## tetragonal CoLa$_2$O$_4$ (space group I4/mmm, tetragonal)
r2SCAN+U results
volume: 14 Å³/atom
experiment: CoLa2O4 (Cmce): volume = 13.50 Å³/atom (diffraction)

## InPd$_5$ (space group P$\bar{6}$m2, hexagonal)
DFT (LDA) results
volume: 15 Å³/atom

## InPd$_3$Sn$_2$ (space group P$\bar{6}$m2, hexagonal)
PET-OMat-S (machine-learned potential) results
volume: 21 Å³/atom

## Mg$_{30}$NiO$_{32}$V (space group P4/mmm, tetragonal)
r2SCAN+U results
volume: 9 Å³/atom

## ClGeH$_2$I (space group Pna2$_1$, orthorhombic)
rVV10 results
volume: 23 Å³/atom

## Ag$_2$CaGa (space group R$\bar{3}$m, rhombohedral)
r2SCAN-L results
volume: 22 Å³/atom

## RbK5Si6B18 (space group P3m1)
DFT-r2SCAN results
volume: 13 Å³/atom

## Al$_3$CuGe$_2$Mg$_3$ (space group P$\bar{6}$2m, hexagonal)
r2SCAN+D3(BJ) results
volume: 17 Å³/atom

## AsCs$_2$F$_6$Rb (space group Fm$\bar{3}$m, cubic)
DFT-r2SCAN results
volume: 21 Å³/atom

## NbCrSi3C5 (space group P3m1)
DFT-PBEsol results
volume: 11 Å³/atom

## Rb2LiYI6 (space group Fm-3m)
DFT-r2SCAN results
volume: 43 Å³/atom

## ClGeH$_3$ (space group Cmc2$_1$, orthorhombic), at 3 GPa
MACE-MPA-0+D3(BJ) (machine-learned potential) results
volume: 14 Å³/atom

## Ca3Ta2O8 (space group R-3m)
SevenNet-0 (machine-learned potential) results
volume: 15 Å³/atom

## Br$_2$F$_2$K$_2$Ni (space group C2/m, monoclinic)
DFT-HSE06 results
volume: 23 Å³/atom

## Co$_{0.25}$Mn$_{0.75}$Si (space group P2$_1$3, cubic), random solid solution
DFT-r2SCAN results
volume: 11 Å³/atom

## Cu2CdGeSe2Te2 (space group Fmm2)
PET-OMat-S (machine-learned potential) results
volume: 27 Å³/atom

## Mg$_5$Ni (space group Pmma, orthorhombic)
DFT-r2SCAN results
volume: 20 Å³/atom

## CoPtZnZr (space group I$\bar{4}$m2, tetragonal)
PET-OMat-S (machine-learned potential) results
volume: 16 Å³/atom

## Al$_2$CdS$_4$ (space group I4/m, tetragonal)
N12-SX results
volume: 23 Å³/atom
experiment: Al2CdS4 (I-4): volume = 22.82 Å³/atom (diffraction)

## Mg$_4$SSe$_2$Te (space group P$\bar{4}$m2, tetragonal)
DFT-HSE06 results
volume: 27 Å³/atom

## Sr2MnGa2O6 (space group R-3m), at 5 GPa
DFT-r2SCAN results
volume: 13 Å³/atom

## Ir$_2$RhSn$_3$ (space group Pnma, orthorhombic)
DFT-r2SCAN results
volume: 19 Å³/atom

## Mo$_2$S$_2$Se$_4$W (space group Cm, monoclinic), -1.2% biaxial strain in the (001) plane
GFN1-xTB (tight binding) results
remark: doubtful: it relaxed to a cell whose proportions differ from the given one's by over 8%
volume: 18 Å³/atom

## N$_3$Zn (space group P2$_1$/c, monoclinic)
vdW-DF-cx results
volume: 13 Å³/atom